* CaAuGa [Pnma]: r²SCAN modulus of rigidity 29 GPa, Young's modulus 77 GPa
* W6Mn23 [R-3m], double counting: fixed, bands: pbesol, kelvin: 600: PBEsol+DMFT at 600 K with a fixed double counting, paramagnetic energy gap from paramagnetic DMFT 0.0 eV, DMFT mass enhancement 2.32, Sommerfeld parameter γ per f.u. in dynamical mean-field theory (DMFT) 268.7 mJ/(mol K²), largest persistent on-site moment along one axis in the paramagnetic DMFT solution 1.91 μB, largest unscreened (instantaneous) local moment along one axis within DMFT 2.75 μB
* pyrochlore KTaO3: r²SCAN formation energy from the elements -2.9 eV/atom; vs experiment: KTaO3 (perovskite, Pm-3m): formation enthalpy = -1408 kJ/mol (powder, calorimetry)
* MgFe2RuC [P4/mmm]: r²SCAN C11 308 GPa, C12 82.8 GPa, C13 83.5 GPa, C33 426 GPa, C44 85.0 GPa, C66 71.8 GPa
* Ba3Pt3Ga8 [Immm]: r²SCAN modulus of rigidity 31.7 GPa, Young's modulus 80.6 GPa, Poisson's ratio (μ) 0.27, density 8.12 g cm⁻³, bulk modulus B 56.0 GPa, A_U 0.44
* YZnGa [P63/mmc]: r²SCAN plasma frequency ω_p 3.80 eV, Fermi-surface rms average of v_F 5.47 ×10⁵ m/s, ρλ 21.2 ×10⁻¹⁶ Ω m², smallest principal plasma frequency 2.55 eV, highest plasma frequency ω_p in any direction 4.29 eV, electrical resistivity times electron mean free path (ρ·λ) for transport along the best axis 17.9 ×10⁻¹⁶ Ω m²
* Ni8SiB2 [C2/m]: r²SCAN width of the photon-energy range with hyperbolic dispersion 0.00 eV, average interband contribution to Im(ε) in the 800–2500 nm range 50
* Cs2AgAuS2 [Pmma]: HISS+SOC (remark: doubtful: it includes the strain energy of another functional's geometry) energy relative to the P-6m2 ordering with 0% unlike pairs -1.164 meV per atom
* SmZrF7 [P21/c]: r²SCAN conduction-band effective mass 9.30 mₑ
* NiAs-type VP(10-10) slab, P termination above 2 V: r²SCAN surface energy 1.6 J/m²
* LiPdCl4 [P-1]: r2SCAN+rVV10 C24 -0.7 GPa, C25 -1.2 GPa, C26 1.5 GPa, C34 -0.6 GPa, C35 -0.6 GPa, C36 -0.9 GPa
* ZrNF [P21/c], at 300 K: r²SCAN median mean free path Λ of thermal energy carriers 9.4 nm, v_median of heat-carrying phonons 3.7 km s⁻¹, median lifetime of heat-carrying phonons 2.9 ps
* BaCuGa [P-1]: r2SCAN+rVV10 magnetic moment at the Ba site 0.05 μB
* CaPuO2I [P21/m]: r²SCAN minimum Pu–O interatomic distance 2.17 Å, minimum Ca–O interatomic distance 2.28 Å, minimum Ca–I interatomic distance 3.32 Å
* Fr2K2OBrCl [I4mm]: TASK (remark: doubtful) reciprocal of the direction-averaged inverse hole effective mass 2.281 mₑ
* SrAl4O7(001) slab [C2/c], O termination above O and O, from the bulk band edges: r²SCAN surface ionisation energy 6.4 eV